Q: What does DFT-r2SCAN give for Ti3Ru3Rh2Ge2 (P4/nmm)?
A: The volume is 14.1 A^3/atom.

Q: What does DFT-r2SCAN give for gamma'-MoC (P63/mmc)?
A: The volume is 10.2 A^3/atom.

Task: estimate the DFT-r2SCAN result for NiAuZn2 (Fm-3m, no. 225).
Answer: volume 13.6 A^3/atom

Task: estimate the DFT-r2SCAN result for W2TcIr (Pmm2, no. 25).
Answer: volume 15.0 A^3/atom

Task: estimate the DFT-r2SCAN result for Cu2CoRhO4 (C2/m).
Answer: volume 10.7 A^3/atom

Q: What does DFT-r2SCAN give for Si7O2N7H3 (P1, no. 1)?
A: The volume is 12.7 A^3/atom.

Q: What does r2SCAN+rVV10 give for YP12I3 (P21/m)?
A: The volume is 24.3 A^3/atom.

Q: What does SCAN give for L21 ZrNi2Al?
A: The volume is 13.9 A^3/atom.

Task: estimate the PET-OMat-S (machine-learned potential) result for CaF2 (Fm-3m) (at 4 GPa).
Answer: volume 13.4 A^3/atom
As measured, CaF2 (Fm-3m) at ambient pressure has a volume of 13.59 Å³/atom (298 K, diffraction).

Q: What does DFT-r2SCAN give for CsTlHfO3 (I4mm, no. 107)?
A: The volume is 22.4 A^3/atom.

Task: estimate the DFT-r2SCAN result for Li7Y3Ag2P6 (P31m, no. 157).
Answer: volume 16.6 A^3/atom

Task: estimate the DFT (LDA) result for B1 lead monosulfide.
Answer: volume 24.9 A^3/atom
Measurements on it find a volume of 25.91 Å³/atom (150 K, diffraction).